Simulation summary

Q: What does DFT-HSE06 give for AgGeTeO6 [#15]?
A: The theoretical band gap Eg is 2.08 eV.

Q: What does DFT-r2SCAN give for Mg9PtAu8Sn9 [I-4m2]?
A: The theoretical band gap Eg is 0.00 eV.

Task: estimate the r2SCAN+rVV10 result for CdBe4Te5 [#115].
Answer: theoretical band gap Eg 1.96 eV

Q: What does DFT-HSE06 give for Na2MgMnO4 [#10]?
A: The theoretical band gap Eg is 3.00 eV.

Q: What does r2SCAN+rVV10 give for SrInBi [#62]?
A: The theoretical band gap Eg is 0.00 eV.

Q: What does DFT-HSE06 give for Zn2SiTe4 [#121]?
A: The theoretical band gap Eg is 1.96 eV.

Q: What does HSE06+D3 give for CdIn4Sb4Se [#44]?
A: The theoretical band gap Eg is 0.58 eV.

Task: estimate the DFT-HSE06 result for the (100) face of Nb2CuSi2 [#71] (d_slab = 5.5 Å).
Answer: theoretical band gap Eg 0.00 eV

Q: What does DFT-r2SCAN give for Li2TaNbOs2Si2 [P-4m2]?
A: The theoretical band gap Eg is 0.39 eV.

Task: estimate the DFT-r2SCAN result for SrCCl [#12].
Answer: theoretical band gap Eg 4.14 eV

Q: What does r2SCANh give for CuInTe2 [I-42d]?
A: The theoretical band gap Eg is 1.02 eV.
Measurements on CuInTe2 (I-42d) find a band gap of 1.06 eV.

Task: estimate the DD-r2SCANH with spin-orbit coupling result for BiZrO4 [#2].
Answer: theoretical band gap Eg 2.67 eV

Q: What does DFT-HSE06 give for SiSeS [#46]?
A: The theoretical band gap Eg is 3.21 eV.

Q: What does DFT-HSE06 give for Cs2MnS2 [#72]?
A: The theoretical band gap Eg is 3.40 eV.

Q: What does DFT-HSE06 give for InSbTe2 [#123]?
A: The theoretical band gap Eg is 0.00 eV.

Q: What does DFT-r2SCAN give for MnCo10Al9 [P21/m]?
A: The theoretical band gap Eg is 0.00 eV.

Q: What does SCAN give for MgPt2Si2 [Cmcm]?
A: The theoretical band gap Eg is 0.00 eV.

Task: estimate the DFT-HSE06 result for gadolinium trichloride [#176].
Answer: theoretical band gap Eg 5.28 eV

Task: estimate the DFT-HSE06 result for FrIrF6 [C2/m].
Answer: theoretical band gap Eg 1.93 eV

Q: What does r2SCAN+rVV10 give for TlPuI4 [C2/m]?
A: The theoretical band gap Eg is 0.99 eV.

Q: What does DFT-HSE06 give for MgBe4S5 [P21]?
A: The theoretical band gap Eg is 4.92 eV.

Q: What does DFT-HSE06 give for Ca4As3 [#220]?
A: The theoretical band gap Eg is 0.00 eV.

Task: estimate the r2SCAN+rVV10 result for potassium tetrathioantimonate [#217].
Answer: theoretical band gap Eg 2.63 eV

Q: What does TPSS give for Y5AuIn4 [#123]?
A: The theoretical band gap Eg is 0.00 eV.

Task: estimate the SCAN0 result for BaMgO2 [#129] (at 12 GPa).
Answer: theoretical band gap Eg 5.28 eV

Q: What does DFT-HSE06 give for LaYMo2N6 [Pm] (+2.4% uniaxial strain along [001], other dimensions held)?
A: The theoretical band gap Eg is 2.17 eV.

Task: estimate the DFT-HSE06 result for Rb2Mg3NpF12 [#166].
Answer: theoretical band gap Eg 3.97 eV

Task: estimate the GW (G₀W₀@r2SCAN) result for bismuth indate [#161].
Answer: theoretical band gap Eg 4.50 eV

Q: What does DFT-HSE06 give for C18H10F6 [P-1]?
A: The theoretical band gap Eg is 1.96 eV.

Task: estimate the DFT-HSE06 result for ScHfAu4Si2 [#38] (-1.6% isotropic strain within the (001) plane).
Answer: theoretical band gap Eg 0.00 eV

Task: estimate the DFT-HSE06 result for CuZnCr4S8 [#216].
Answer: theoretical band gap Eg 0.00 eV

Task: estimate the DFT-HSE06 result for a random mixed crystal of AgGa(Te0.625S0.375)2 [#122].
Answer: theoretical band gap Eg 1.38 eV